Simulation summary

With r2SCAN+U, we obtain for elpasolite CrNaRb2F6 a B/G of 1.67, a longitudinal wave velocity of 4.67 km/s, a shear sound velocity of 2.69 km/s, an average acoustic velocity of 2.99 km/s, a θ_Debye of 362 K and a glass limit of κ_lat of 0.93 W/(m·K).
Calculations on the cadmium beryllium oxide Cd3BeO4 [Pmn2_1] with r2SCAN yield a B/G of 4.18, a longitudinal wave velocity of 5.13 km/s, a shear sound velocity of 2.19 km/s, an average acoustic velocity of 2.47 km/s, a θ_Debye of 311 K and a glass limit of κ_lat of 0.95 W/(m·K).
With r2SCAN, we obtain for the barium calcium iridium oxide Ba3CaIrO6 [R-3c] a B/G of 2.14, a longitudinal wave velocity of 4.95 km/s, a shear sound velocity of 2.66 km/s, an average acoustic velocity of 2.97 km/s, a θ_Debye of 349 K and a glass limit of κ_lat of 0.89 W/(m·K).
With r2SCAN, we obtain for intermetallic SrAgAu2Ga [I-4m2] (remark: metallic, and in good metals electrons carry most of the heat) a B/G of 7.16, a longitudinal wave velocity of 2.98 km/s, a shear sound velocity of 1.02 km/s, an average acoustic velocity of 1.16 km/s, a θ_Debye of 123 K and a glass limit of κ_lat of 0.35 W/(m·K).
With r2SCAN, we obtain for Sc6C2Se3S [C2/m] (remark: metallic, and in good metals electrons carry most of the heat) a B/G of 1.39, a longitudinal wave velocity of 6.93 km/s, a shear sound velocity of 4.20 km/s, an average acoustic velocity of 4.64 km/s, a θ_Debye of 535 K and a glass limit of κ_lat of 1.3 W/(m·K).
Calculations on intermetallic ScPtIn5 [P4/mmm] with r2SCAN (remark: metallic, and in good metals electrons carry most of the heat) yield a B/G of 3.37, a longitudinal wave velocity of 3.57 km/s, a shear sound velocity of 1.65 km/s, an average acoustic velocity of 1.86 km/s, a θ_Debye of 196 K and a glass limit of κ_lat of 0.48 W/(m·K).
Calculations on La2AgAu2 [P4/mbm] with r2SCAN (remark: metallic, and in good metals electrons carry most of the heat) yield a B/G of 3.99, a longitudinal wave velocity of 3.08 km/s, a shear sound velocity of 1.34 km/s, an average acoustic velocity of 1.51 km/s, a θ_Debye of 151 K and a glass limit of κ_lat of 0.36 W/(m·K).
Calculations on Cu2GaTeS2 [Cc] with r2SCAN (remark: metallic, and in good metals electrons carry most of the heat) yield a B/G of 2.70, a longitudinal wave velocity of 4.58 km/s, a shear sound velocity of 2.28 km/s, an average acoustic velocity of 2.56 km/s, a θ_Debye of 278 K and a glass limit of κ_lat of 0.68 W/(m·K).
Calculations on Re2C [P63/mmc] with r2SCAN (remark: metallic, and in good metals electrons carry most of the heat) yield a B/G of 1.51, a longitudinal wave velocity of 6.59 km/s, a shear sound velocity of 3.91 km/s, an average acoustic velocity of 4.33 km/s, a θ_Debye of 571 K and a glass limit of κ_lat of 1.6 W/(m·K).
Calculations on half-Heusler AgMgSb with r2SCAN+rVV10 yield a B/G of 3.17, a longitudinal wave velocity of 3.97 km/s, a shear sound velocity of 1.87 km/s, an average acoustic velocity of 2.10 km/s, a θ_Debye of 221 K and a glass limit of κ_lat of 0.53 W/(m·K). Experimentally, AgMgSb (I-4c2) has a transverse speed of sound of 1.715 km/s. Experimentally, AgMgSb (phase not stated) has a longitudinal speed of sound of 3708 m/s (polycrystal).
With r2SCAN+rVV10, we obtain for C18H48Ge4Si [R3] a B/G of 1.85, a longitudinal wave velocity of 3.38 km/s, a shear sound velocity of 1.90 km/s, an average acoustic velocity of 2.11 km/s, a θ_Debye of 302 K and a glass limit of κ_lat of 0.92 W/(m·K).
Calculations on the calcium iron fluoride CaFe2F10 [Pc] with r2SCAN+U yield a B/G of 1.66, a longitudinal wave velocity of 3.60 km/s, a shear sound velocity of 2.08 km/s, an average acoustic velocity of 2.31 km/s, a θ_Debye of 283 K and a glass limit of κ_lat of 0.73 W/(m·K).
With r2SCAN, we obtain for the barium platinum indium oxide Ba2PtInO6 [Fm-3m] (remark: metallic, and in good metals electrons carry most of the heat) a B/G of 1.92, a longitudinal wave velocity of 5.68 km/s, a shear sound velocity of 3.15 km/s, an average acoustic velocity of 3.51 km/s, a θ_Debye of 434 K and a glass limit of κ_lat of 1.1 W/(m·K).
With r2SCAN, we obtain for intermetallic Ca3In2Sn4 [C2/m] (remark: metallic, and in good metals electrons carry most of the heat) a B/G of 2.74, a longitudinal wave velocity of 3.41 km/s, a shear sound velocity of 1.69 km/s, an average acoustic velocity of 1.89 km/s, a θ_Debye of 183 K and a glass limit of κ_lat of 0.40 W/(m·K).
Calculations on KSbS2 [C2/c] with r2SCAN+rVV10 yield a B/G of 2.29, a longitudinal wave velocity of 3.21 km/s, a shear sound velocity of 1.69 km/s, an average acoustic velocity of 1.89 km/s, a θ_Debye of 183 K and a glass limit of κ_lat of 0.39 W/(m·K).
Calculations on ThCd2 [P6/mmm] with r2SCAN (remark: metallic, and in good metals electrons carry most of the heat) yield a B/G of 1.87, a longitudinal wave velocity of 3.51 km/s, a shear sound velocity of 1.96 km/s, an average acoustic velocity of 2.19 km/s, a θ_Debye of 221 K and a glass limit of κ_lat of 0.48 W/(m·K).